Calculated properties

Task: estimate the DFT-r2SCAN result for Mg3AuZn8 in R3m.
Answer: interband contribution to ε2 at 3 eV 12 and interband contribution to ε2 at 5 eV 2.6

Q: What does r2SCAN+U give for Sc2CrSbO8 in Cmmm?
A: The E above hull is 99 meV atom⁻¹, the calculated density is 4.82 g/cm3 and the formation energy with SOC is -2.580 eV/atom.

Q: What does DFT-r2SCAN give for BaAu9Zn3 in C2/m?
A: The heat of formation is -0.32 eV/atom.

Task: estimate the r2SCAN+rVV10 shifted to the HSE06 gap result for RbTlCuCl5 in C2/c.
Answer: refractive index extrapolated to infinite wavelength 2.63, high-frequency relative permittivity 6.94, real part of the complex refractive index at 589 nm 1.71, double refraction at long wavelengths 0.421, Δn at 589 nm 0.668 and direct-transition absorption onset at α = 1 × 10⁴ cm⁻¹ 0.88 eV

Task: estimate the DFT-r2SCAN result for Sc2MgAg in P4/mmm.
Answer: hyperbolic bandwidth 0.00 eV and average interband contribution to Im(ε) in the 800–2500 nm range 25

Q: What does DFT-PBEsol give for BaSr2CaSe4 in P2/m?
A: The lowest zone-center optical phonon frequency (negative if imaginary) is 62.44 1/cm, the mean clamped-ion dielectric constant is 5.572 and the long-wavelength index of refraction (isotropic average) is 2.361.

Task: estimate the DFT-HSE06 result for RbCaAs in P4/nmm.
Answer: theoretical Eg (direct) 2.32 eV

Q: What does DFT-r2SCAN give for Sr3Rh2O6 in R-3c?
A: The electron density-of-states effective mass is 9.4 mₑ, the conduction-band effective DOS at 300 K is 7.3e+20 cm⁻³, the CB1–CB2 separation is 0.00 eV, the hole eff. mass is 3.4 mₑ, the hole DOS effective mass is 8.3 mₑ and the NV (300 K) is 6e+20 cm⁻³.

Q: What does DFT-r2SCAN give for CsNbO3 in P21/c?
A: The E above hull is 0.0 meV atom⁻¹, the E_coh is 5.86 eV/atom and the calculated density is 4.79 g/cm3.

Q: What does r2SCAN+rVV10 give for C5H11NO in Fdd2?
A: The splitting of the top two valence bands is 0.00 eV.

Q: What does r2SCAN+SOC give for conduction electrons in klockmannite CuSe in P63/mmc (remark: The undoped crystal's own electrons and holes change the coefficient by 10 μV/K or more up to 10²¹ per cm³ at 300 K, up to 10²¹ at 600 K and up to 10²¹ at 900 K, and the second set's often at heavier doping and lower temperature too. Those values, of which some even have their sign reversed, hang on the overlap, and on giving electrons and holes the same relaxation time. r2SCAN can close a real gap)?
A: The Seebeck coefficient α for a doping density of 1e+18/cm³ at 600 K is 16 uV/K, the Seebeck coefficient α for a doping density of 1e+19/cm³ at 600 K is 16 uV/K, the Seebeck coefficient α for a doping density of 1e+20/cm³ at 600 K is 16 uV/K and the Seebeck coefficient α for a doping density of 1e+21/cm³ at 600 K is 19 uV/K.

Q: What does DFT-r2SCAN give for NaRhF6 in R-3 (-0.5% (0001) biaxial strain) (remark: doubtful: the cell may not be fully relaxed)?
A: The cell parameter a is 5.061 Å and the calculated density is 3.659 g/cm3.
When unstrained NaRhF6 (R-3) is measured, a = 5.24, c = 14.62 Å (powder XRD).

Task: estimate the r2SCAN+U result for ZnNiGeO4 in P4122 (absolute temperature 300 K).
Answer: lattice contribution to the thermal conductivity along a within one grain of size 100 nm 8.4 W/mK, κL along b in a single 100 nm grain 8.4 W/mK and lattice contribution to the thermal conductivity along c within one grain of size 100 nm 8.9 W/mK

Task: estimate the r2SCAN+U result for NaCa4Ti4TaSi5O25 in P1.
Answer: magnetic moment per atom 0.00 μ_B/atom

Q: What does DFT-r2SCAN give for SrTiSn3 in P63/mmc?
A: The Drude plasma energy ħΩ_p is 1.86 eV, the rms Fermi velocity ⟨v_F²⟩^(1/2) is 2.69 ×10⁵ m/s, the electrical resistivity times electron MFP is 42.6 ×10⁻¹⁶ Ω m², the smallest principal plasma frequency is 1.79 eV, the maximum plasma energy ħω_p is 1.89 eV and the ρλ product along the best axis is 42.0 ×10⁻¹⁶ Ω m².

Task: estimate the DFT-r2SCAN result for ilmenite-type LiNbO3.
Answer: BTE-calculated LTC along the a axis at 300 K using r2SCAN 3.21 W/mK, b-axis lattice thermal conductivity at 300 K from the Boltzmann transport equation with r2SCAN 3.21 W/mK, lattice thermal conductivity along the c axis at 300 K (BTE, r2SCAN) 2.36 W/mK, thermal-conductivity-weighted median phonon mean free path at 300 K from r2SCAN BTE calculations 8.9 nm, r2SCAN-BTE orientationally averaged lattice thermal conductivity at 300 K in the isotopically pure limit 2.93 W/mK and τ_4ph⁻¹/τ_tot⁻¹ for heat-carrying modes (r2SCAN-BTE, T = 300 K) 16.1 %
When LiNbO3 (R3c) is measured, the thermal conductivity is 4.5 W/(m K) (single crystal, in the basal plane, 300 K) and the thermal conductivity is 4.4 W/(m K) (single crystal, along c, 300 K).

Task: estimate the r2SCAN+rVV10 result for Ba2Ca2P2S in I4/mmm.
Answer: Bader volume averaged over Ba sites 31.8 Å³, Bader volume averaged over Ca sites 14.2 Å³, Bader volume averaged over P sites 48.5 Å³ and Bader volume averaged over S sites 27.1 Å³

Task: estimate the r2SCAN+D4 result for SbSeBr in P21/m.
Answer: cell volume per atom 31.1 Å^3/atom

Q: What does DFT-r2SCAN give for TbNi2Si2 in I4/mmm?
A: The intrinsic resistivity at 300 K is 17.0 μΩ·cm.

Task: estimate the r2SCAN+rVV10 result for VO2F in Pbcm.
Answer: b-axis hole effective mass 1.4 mₑ, a-axis hole mass mh,a 7.2 mₑ and hole effective mass along c 8.3 mₑ

Task: estimate the HSE06+SOC result for electrons in Ba3Hf2O7 in I4/mmm.
Answer: Seebeck coefficient α for a doping density of 1e+18/cm³ at 300 K -497 uV/K, Seebeck coefficient α for a doping density of 1e+19/cm³ at 300 K -302 uV/K, Seebeck coefficient α for a doping density of 1e+20/cm³ at 300 K -143 uV/K and Seebeck coefficient α for a doping density of 1e+21/cm³ at 300 K -55 uV/K

Q: What does DFT-r2SCAN give for Li3CrO4Cl in P4/nmm?
A: The me* is 4.20 mₑ.

Q: What does r2SCAN with HSE06 band edges give for Mg vacancy in MgNb2O6 in Pbcn (remark: further charges may be stable)?
A: The (+/2+) thermodynamic transition level above the valence band edge is 1.18 eV and the (+/2+) thermodynamic transition level below the conduction band edge is 4.02 eV.

Q: What does SOGGA give for the Ti3Co2Cu(110) surface in P4/mmm (film 8.3 angstroms in thickness)?
A: The E_vac − EF is 3.99 eV.